DFT results

C14 NdRe2 (10-10), terminated by Nd2Re over 2 Re by r2SCAN meta-GGA → WF 2.78 eV
Ga8Sn (110) (I4/mmm), 18.4 Å thick layer by r2SCAN meta-GGA → WF 4.27 eV
Th2Cu2Sn (Cmmm), (061) surface by r2SCAN meta-GGA → WF 3.48 eV
ScTiFe3Si (10-10) (P6_3mc) by r2SCAN meta-GGA → WF 4.01 eV
TiV2Cr (110) (P4/mmm), 4.1 Å thick layer by r²SCAN+rVV10 → WF 4.58 eV
EuAg5 (0001) (P6/mmm), terminated by 3 Ag over EuAg2 by r2SCAN meta-GGA → WF 4.17 eV
Ba2RhN2 (I4/mmm), (101) surface, ending in Ba over N by r2SCAN meta-GGA → WF 1.56 eV
CaCdPb (10-10) (P-62m), 13.3 Å thick layer by DFT (PBEsol) → WF 3.24 eV
Nb3Au (211) (Pm-3n), terminated by Nb over NbAu by r2SCAN meta-GGA → WF 4.04 eV
Au4Al (110) (P2_13), terminated by Au over Au, Au, Au and AuAl by r2SCAN meta-GGA → WF 4.89 eV
PtIn3 (Immm), (010) surface by r2SCAN meta-GGA → WF 3.89 eV
Nb5SiAs2 (I4/mcm), (100) surface, 10.0 Å film by r²SCAN+SOC → WF 4.13 eV
rhombohedral MoB2 (10-11), terminated by B over B and Mo by r2SCAN meta-GGA → WF 5.06 eV
KLa3Te4 (R-3m), (01-15) surface by r²SCAN+rVV10 → WF 2.81 eV
Ni2Ga2Al (0001) (P-3m1), without spin polarization by r2SCAN meta-GGA → WF 4.63 eV
HfZr2 (11-20) (P6/mmm) by r2SCAN meta-GGA → WF 4.24 eV
Mg4Cu2Zn (0001) (R-3m), 7.0 Å thick layer by HSEsol → WF 3.46 eV
TiMnFeAl (110) (F-43m), 4.1 Å thick layer by GAM (remark: doubtful) → WF 4.05 eV
HfRu2Ge (110) (Fm-3m), 8.8 Å thick layer by HSE12s → WF 4.07 eV
1T-NiTe2 (0001) (P-3m1), without spin polarization by vdW-DF-cx → WF 4.73 eV; vs experimental value: work function = 4.5 eV (single crystal, (0001) face, 300 K, low-energy cutoff in two-photon photoemission)
YIr3B2 (0001) (P6/mmm), terminated by YB2 over 3 Ir by r2SCAN meta-GGA → WF 2.80 eV
Pb2TaS2 (0001) (P6_3/mmc) by vdW-DF3-opt2 → WF 3.36 eV
FeIrPt6 (100) (I4/mmm), 5.8 Å thick layer by HSE06 hybrid DFT (remark: doubtful) → WF 5.36 eV
ScCoPdSn (113) (P4/nmm) by DFT (PBEsol) → WF 3.98 eV